First-principles data

## Y3As2Te (P-3m1)
r2SCAN meta-GGA results
r2SCAN resistivity of a square wire of width 8 nm at 300 K: 42.0 uOhm cm

## YSeCl (Pnma)
r²SCAN+D3 results
formation energy: -2.38 eV per atom

## Al7Ga29N36 containing carbon as an impurity
VASP (HSE06 on PBE+U geometries) results
defect level position above Ev: 1.086 eV
luminescence photon energy: 2.16 eV
radiative Cn: 0.423 10⁻¹³ cm³/s

## calcium dialuminate (CaAl4O7) (C2/c), ion: Mn2+
a hybrid's calculation of manganese's light (HSE06 ΔSCF on r²SCAN+U's structure, scaled to measurement) results
Eem(Mn²⁺): 2.26 eV